Simulation summary

Q: What does r2SCAN give for Ag2MnPbSe4 (I-42m, No. 121)?
A: The volume is 27.7 A^3/atom.

Task: estimate the r2SCAN+rVV10 result for Fe4S5 (P4/n).
Answer: volume 20.1 A^3/atom

Q: What does rev-vdW-DF2 give for ClHNPr (P63mc, No. 186)?
A: The volume is 17.8 A^3/atom.

Task: estimate the rev-vdW-DF2 result for VWZn (P3m1, No. 156).
Answer: volume 14.3 A^3/atom

Task: estimate the r2SCAN result for GeHfTe (P4/nmm, No. 129).
Answer: volume 21.5 A^3/atom
As measured, it has a volume of 21.22 Å³/atom (diffraction).

Q: What does r2SCAN give for AuBa6Rh2 (P-31m, No. 162)?
A: The volume is 43.5 A^3/atom.

Task: estimate the PET-OMat-S (machine-learned potential) result for STe3Zn4 (P3m1, No. 156).
Answer: volume 27.2 A^3/atom

Task: estimate the r2SCAN result for Pd (Fm-3m) (+1.2% uniaxial strain along [110]).
Answer: volume 15.0 A^3/atom
In experiments on unstrained Pd (Fm-3m), the volume is 14.75 Å³/atom (diffraction).

Q: What does r2SCAN+rVV10 give for BiCl4Na (P2/c, No. 13)?
A: The volume is 27.6 A^3/atom.

Task: estimate the HSE06 result for C2Eu (I4/mmm, No. 139) (ε_biax = +3% in the (001) plane).
Answer: volume 19.4 A^3/atom
In experiments on unstrained C2Eu (C2/c), the volume is 18.70 Å³/atom (298 K, diffraction).

Task: estimate the r2SCAN+U result for FeMgO6Sn2 (P1, No. 1).
Answer: volume 11.5 A^3/atom

Task: estimate the r2SCAN+rVV10 result for Rb2RhCl4F2 (C2/m).
Answer: volume 24.0 A^3/atom

Q: What does r2SCAN0 give for γ-TiAl (P4/mmm)?
A: The volume is 16.3 A^3/atom.

Q: What does PET-OMat-S (machine-learned potential) give for RuSiV (I4mm, No. 107)?
A: The volume is 12.9 A^3/atom.

Q: What does PET-MAD-S 1.6 (machine-learned potential) give for P5Ta3 (Cmcm, No. 63)?
A: The volume is 18.8 A^3/atom.

Q: What does PBE give for MnPS3 (C2/m, No. 12)?
A: The volume is 23.8 A^3/atom.

Q: What does r2SCAN give for AlMn2W (Fm-3m, No. 225)?
A: The volume is 14.3 A^3/atom.

Q: What does PET-OMAD-S (machine-learned potential) give for N5O2Ta2Y3 (I4/mmm, No. 139) (at 15 gigapascals)?
A: The volume is 12.3 A^3/atom.

Q: What does r2SCAN+U give for CaF6InMo (P-31c, No. 163)?
A: The volume is 18.5 A^3/atom.

Q: What does HSE06 give for FMg2N (I41/amd, No. 141)?
A: The volume is 10.9 A^3/atom.
Experiment gives it a volume of 11.00 Å³/atom (diffraction).

Q: What does MACE-MPA-0+D3(BJ) (machine-learned potential) give for Bi2O6Te (Aea2, No. 41)?
A: The volume is 13.9 A^3/atom.

Q: What does optPBE-vdW give for Ni2Pt2Ti (C2/m, No. 12)?
A: The volume is 13.9 A^3/atom.

Q: What does r2SCAN give for AlB2Co2 (Cmmm, No. 65)?
A: The volume is 8.8 A^3/atom.

Q: What does PBEsol give for Al2As5In3 (R3m, No. 160) (uniaxial [0001] strain of +1.5%)?
A: The volume is 26.2 A^3/atom.